ThCr2Si2-type YIr2Si2 by r2SCAN meta-GGA (remark: metallic, and in good metals electrons carry most of the heat) → electronic thermal conductivity from the Wiedemann–Franz law at 300 K 41 W/mK, K/G 1.63, longitudinal wave velocity 5.64 km s⁻¹, shear sound velocity 3.28 km s⁻¹, mean sound speed 3.64 km s⁻¹, Debye temperature 426 K, lower limit of lattice thermal conductivity 1.1 W/mK
BaNa2Mg in Fm-3m by DFT (PBEsol) → E_form 0.1 eV atom⁻¹
RbAgB2Br8 in R-3 by r2SCAN+rVV10 → ΔE_hull 7 meV per atom, cohesive energy of the solid 3.16 eV atom⁻¹, density 4.36 g/cm^3
cobalt metal in P4_132 by DFT (PBEsol) → density of states within about 0.4 eV of the Fermi energy 1.054 states/eV per atom, spin polarization near the Fermi level -64.47 %, largest single-site spin moment (m_max) 1.700 Bohr magnetons; vs experimental value: Co (P63/mmc): ordered moment = 1.72 μB (for Co, 0 K, neutron diffraction)
chalcopyrite-type LiPN2, 300 K by r2SCAN meta-GGA → lattice thermal conductivity along the a axis within a single 100 nm grain 23 W/mK, lattice thermal conductivity along the b axis within a single 100 nm grain 23 W/mK, lattice thermal conductivity along the c axis within a single 100 nm grain 24 W/mK
Li6Nb2O7 in P-1 by r2SCAN meta-GGA → CBM effective mass 1.10 m_e
SrMnP in P4/nmm, under an applied pressure of 1.5 GPa by DFT (PBEsol) → V/N 21 Å³/atom
Co2Ni3Pt3Al4 in Pm, m/n superlattice, m = 1, n = 1 by PET-OMat-S (machine-learned potential) → V/N 13 Å³/atom
wurtzite aluminium nitride, C_{N}-Ti_{Al} pair by HSE06 hybrid DFT → metastable (3+/2+) charge transition level above the VBM 0.00 eV, metastable (3+/2+) charge transition level below the CBM 5.60 eV
TlCuPdF5 in Imma by HSE06 hybrid DFT → calculated Eg^dir 2.13 eV
C14H22Cd2N6O12 in P-1 by HSE06 hybrid DFT → calculated Eg 4.7 eV
L12 CrPd3 by rVV10 (remark: not the ground state) → minimum optical phonon frequency ω_min at the Γ point (imaginary modes negative) 135.6 cm-1
VCrB2 in Amm2, at 5 GPa by DFT (PBEsol) (remark: without LO-TO splitting) → top zone-centre optical mode 835 cm-1
Hf2OsRh(1 1 0) surface in Fm-3m by r2SCAN meta-GGA → E_surf 1.9 J/m^2
hexagonal diamond elemental silicon in P6_3/mmc by r2SCAN meta-GGA → a-axis CTE at 300 K 2.7 ×10⁻⁶ K⁻¹, thermal expansion coefficient along the b axis at 300 K 2.7 ×10⁻⁶ K⁻¹, axial thermal expansivity αc at 300 K 2.9 ×10⁻⁶ K⁻¹; vs experimental value: Si (Fd-3m): linear thermal expansion coefficient = 2.7 10⁻⁶/K (polycrystal, 293 K, dilatometry), linear thermal expansion coefficient = 2.6 10⁻⁶/K (300 K)
CaHfO3/CaSnO3 heterojunction, pseudomorphic on KNbO3(001) by a dielectric-dependent hybrid+SOC → valence band offset ΔEv (positive if lower in CaSnO3) 0.341 eV, calculated band gap Eg of CaHfO3 6.68 eV, calculated band gap Eg of CaSnO3 4.79 eV